First-principles data

formula	space group	case	theory	average volume per atom [Å3/atom]	expt.
tetragonal BIr₂Zn₂	P4/mbm	-	DFT (r2SCAN)	13	BIr2Zn2 (Cmcm): volume = 12.73 Å³/atom (diffraction)
tetragonal AlGa₂NP₂	I-4m2	uniaxial strain ε = +1.5% along [001]	r2SCAN+rVV10	17	-
tetragonal ordered Cd₀.₅Hg₀.₅O	I-42d	-	r2SCAN+rVV10	17	Cd0.5Hg0.5O (C2/m): volume = 15.04 Å³/atom (diffraction)
tetragonal AgAsGa₂S₂	I-4m2	-	r2SCAN+D4+SOC	22	-